Formula & Symmetry & Case & Method & Calculated band gap [eV] & observed \\
\hline
AlBrI2 & P-1 & - & vdW-DF-cx & 3.21 & - \\
calcium ferrite-type strontium indium oxide & - & - & DD-r2SCANH & 4.51 & band gap 3.67 eV (orthorhombic, powder, diffuse reflectance) \\
C₇H₇ClCuN & P2₁/c & - & HSE & 3.36 & - \\
Y5NiSe4 & I4/m & +1.6% biaxial strain in the (001) plane & HSE & 0.00 & - \\
CoAgPtNiAl₄ & Pmmm & m/n superlattice, m = 1, n = 1 & HSE & 0.00 & - \\
Na₂SrTh₂N₄ & R3̄m & - & r2SCAN+rVV10 & 1.81 & - \\
potassium trihydrogen selenite (KH₃Se₂O₆) & Pbcn & cell and ions relaxed in r2SCAN+rVV10 & B3LYP & 6.43 & optical gap 4.9 eV (single crystal, 298 K, approximate value, optical absorption edge) \\
Pt₄GeTe₅ & R3̄m & - & SOGGA & 0.00 & - \\
LiBeAs & P4/nmm & - & HSE & 1.58 & - \\
C₁₈H₂₄FeN₁₄O₆ & R3̄ & - & r2SCAN+rVV10 & 1.57 & - \\
Ca₃Y₃Sn₄ & Amm2 & - & r²SCAN & 0.00 & - \\
NbWMo₂Si₈ & P4/mmm & - & HISS & 0.00 & - \\
Zr₃NbC₄ & Cmmm & - & HSE & 0.00 & - \\
Ni5SiTe2 & I4/mmm & - & HSE & 0.00 & - \\
CsFeI₃ & C2/c & - & HSE & 3.33 & - \\
NaC₉H₇O₇ & P1̄ & -1.5% [001] uniaxial strain, lateral dimensions fixed & HSE & 4.38 & - \\